Computed values

VO(OH) [P2₁2₁2₁] / r²SCAN+rVV10 / formation energy -2.11 eV per atom
Pt, at p = 2.5 GPa / GFN1-xTB (tight binding) / volume 17.1 Å³ per atom; vs expt.: Pt (Fm-3m) at ambient pressure: volume = 15.08 Å³/atom (diffraction)
ZrV2C3 [I4/mmm] / DFT-r2SCAN / density of states within about 0.2 eV of the Fermi level 0.559 states/eV per atom / shear modulus (Hill average) 180.7 GPa / Young's modulus (Hill average) 439.6 GPa / elastic constant C11 495.6 GPa / elastic constant C12 157.6 GPa / elastic constant C13 120.5 GPa
LiPtAl₂ [Fm3̄m], pH: 7 / a Pourbaix diagram (r²SCAN, with tabulated energies of ions and oxides) / driving force to decompose in water at pH 7 and 1.23 V 4.52 eV per atom / share of its atoms other than O and H that dissolve or leave as gas at pH 7 and 1.23 V 25 % / volume of the solids with oxygen that it turns into at pH 7 and 1.23 V, over its own 2.3
rocksalt PbSe / DFT-PBE / volume 30.0 Å³ per atom; vs expt.: volume = 28.67 Å³/atom (298 K, diffraction)
ThBeAlC2 [P3m1], wavelength: 633, thickness: 10 / DFT-r2SCAN / least plasma energy over polarisations 2.12 eV / reflectance at 633 nm 35 % / plasmonic quality −ε1/ε2 at 633 nm 0.00 / lightness L* 67 / redness a* -1 / yellowness b* -5
LiH [Fm3̄m], at p = 20 GPa / DFT-PBEsol / bulk modulus 98 GPa; vs expt.: LiH (Fm-3m) at ambient pressure: bulk modulus = 33.6 GPa (polycrystal, 298 K, isothermal, 7Li isotope, Murnaghan fit, static compression)
InScN2 [P-4m2] / PET-OMat-S (machine-learned potential) / shear modulus (Hill average) 45.62 GPa / Young's modulus (Hill average) 122.1 GPa / elastic constant C11 214.3 GPa / elastic constant C12 63.15 GPa / elastic constant C13 103.4 GPa / elastic constant C33 161.9 GPa
BiSbSeTe₂, atomically thin sheet, bilayer, parallel stacking, Te over Se / PBE+D3(BJ) / binding energy of the two layers 0.434 J/m²
4H-SiC, doped with 10^19.9 cm⁻³ Al, grown at 1900 °C with anion share 1 / VASP (PBEsol) / log10 of the holes per cm³ 19.25 / log10 of the compensating charge per cm³ 15.24 / supersaturation -0.497 eV
Hf₃W₃C₅ [Cm] / DFT-r2SCAN / density of states within about 0.4 eV of the Fermi level 0.346 states/eV per atom
VBr₂Cl [Fddd] / r²SCAN+U+rVV10 / largest altermagnetic splitting 0.14 eV / mean altermagnetic splitting 0.031 eV / lead of the best altermagnetic order over the best other 2.3 meV per magnetic atom
Fe3VO6 [C2] / r²SCAN+U / largest atomic moment 3.91 μB / magnetisation 0.00 T
Cm₂SeF₄ [R3̄m] / DFT-r2SCAN / volume 15.7 Å³ per atom
AsI₃ [P1̄] / r²SCAN+D4 / formation energy -0.20 eV per atom; vs expt.: AsI3 (D0_5, trigonal, R-3): formation enthalpy = -58.2 kJ/mol (298 K)
In₂ZrCl₆ [Fm3̄m] / rev-vdW-DF2 / formation energy -1.59 eV per atom
Rb₄Hg₃Sn₃F₁₈ [C2/m] / an independent-particle absorption spectrum (r²SCAN+rVV10, shifted to HSE06's gap) / birefringence at 589 nm 0.435 / refractive index at 589 nm 1.78 / calculated height of the onset of absorption above the band gap 0.03 eV
aluminate sodalite Cd₄Al₆O₁₂S / DFT-r2SCAN / density 4.01 g/cm³ / energy above competing phases -7 meV/atom / cohesive energy 5.30 eV/atom
NaCdCl₃ [R3̄] / G0W0 with the Bethe-Salpeter equation (from r²SCAN) / calculated optical gap by G0W0 and the Bethe-Salpeter equation 5.71 eV / energy of the lowest direct exciton by G0W0 and the Bethe-Salpeter equation 5.79 eV / calculated binding energy of the exciton that the optical gap counts 0.87 eV
zincblende ZnS [F4̄3m] / DFT-PBEsol / volume 19.2 Å³ per atom; vs expt.: volume = 19.78 Å³/atom (diffraction)
PtGaGe [F4̄3m] / DFT-r2SCAN / formation energy -0.49 eV per atom
Na3AgO2 [Ibam] / DFT-r2SCAN / density 4.00 g/cm³ / energy above competing phases -32 meV/atom / cohesive energy 3.13 eV/atom
TaNbMo₃ [R3m] / DFT-PBE / elastic constant C33 311.7 GPa / elastic constant C44 108.6 GPa / Poisson's ratio (Hill average) 0.324 / longitudinal speed of sound in a polycrystal 5.612 km/s / transverse speed of sound in a polycrystal 2.866 km/s / elastic Debye temperature 374.3 K
lanarkite-type Pb₂O(SeO₄) / an optimally tuned hybrid with spin-orbit coupling / calculated band gap 4.06 eV